Computed values

When gamma-indium monoselenide (R3m, no. 160) is calculated with r2SCAN+rVV10, the volume per atom is 29.4 Å³ per atom.
When unstrained SiC (zincblende, F-43m) is measured, the electron mass is 0.31 m_e. When 3C-silicon carbide (+1% biaxial strain in the (110) plane) is calculated with GFN1-xTB (tight binding) (remark: doubtful), the me* is 0.43 m0.
As measured, BaS (Fm-3m) has a volume of 32.58 Å³/atom (diffraction). When rocksalt barium sulfide is calculated with PBEsol+D3(BJ), the volume per atom is 30.9 Å³ per atom.
When Na1 Sr4 (P63/mmc, no. 194) is calculated with DFT-r2SCAN, the ρ(300 K) is 18.6 micro-ohm cm.
We ran mBJ on In1 O4 Sc1 Zn1 (R3m, no. 160) and found that its me* is 0.40 m0.
When Li7VN4 (I-42m) is calculated with DFT-r2SCAN, the enthalpy of formation is -0.89 eV atom⁻¹.
When C15 HfW2 (+1% uniaxial strain along [111]) is calculated with DFT-PBE, the mean density of states in a window of roughly ±0.2 eV centred on EF is 0.434 states/eV per atom, the strain energy is 1.512 meV/atom and the σ_uniaxial (tensile > 0) is 2.687 GPa.
We ran DFT-PBE on Au1 Ge1 Sc1 (P63mc, no. 186) (+1% biaxial strain in the (0001) plane) and found that its strain energy is 2.744 meV/atom and its half-trace of the in-plane stress tensor (compression negative) is 2.341 GPa.
When Ca2 Sb1 Te4 Tl1 (Cmmm, no. 65) is calculated with PBEsol, on the structure from rev-vdW-DF2, the electronic dielectric constant calculated with PBEsol is 19.57.
We ran DFT (LDA) on the (110) surface of FePtNi2 (Pmmm) (6.2 Å film) and found that its E_vac − EF is 5.56 eV.
We ran r2SCAN+rVV10 on nickel dioxide (P63mc, no. 186) and found that its bulk modulus B0 is 86 GPa.
Experiment gives unstrained CeO2 (cubic fluorite, Fm-3m) a highest zone-centre phonon of 464 cm⁻¹ (ceramic, 300 K, Raman scattering). We ran DFT-PBEsol on ceria (CeO2) (Fm-3m, no. 225) (+2% biaxial strain in the (001) plane, other dimensions held) (remark: without LO-TO splitting) and found that its ω_max(Γ) is 427 cm-1.
We ran r2SCAN, of the electrons alone, at long wavelengths on Mg1 O6 Pb2 Te1 (R3, no. 146) and found that its refractive index n is 2.240 and its birefringence is 0.004.
In the lab, bulk CdTe (F-43m) shows a band gap of 1.44 eV. When a zincblende cadmium telluride(110) slab (F-43m, no. 216) (6.9 Å film) is calculated with HSE06@PBE, the computed lowest direct bandgap is 2.223 eV.
We ran r2SCAN+rVV10 on Ba2 Br1 H3 (P-3m1, no. 164) and found that its enthalpy of formation is -1.19 eV atom⁻¹.
Experiment gives TlF (Pbcm) a density of 8.23 g/cm³ (277 K) and a cohesive energy of 582 kJ/mol (heats of formation). We ran DFT-PBE on thallium fluoride (P63/mmc, no. 194) and found that its mass per unit volume is 8.07 g/cm3, its formation energy ΔEcp relative to the most competing phases is 69 meV/atom and its energy of cohesion is 3.25 eV atom⁻¹.